Measured properties

formula	volume of the conventional unit cell (experimental) [Å³]
Ba2EuSbO6 (Fm-3m, Z = 4)	611.7
Gd2Br3N (P-1, Z = 4, diffraction)	634.4
Ag (fcc, Fm-3m, 4 atoms per cell, X-ray diffraction)	67.87
Mg3Pb3TeP2O14 (trigonal, P321, 23 atoms per cell, polycrystal)	318.6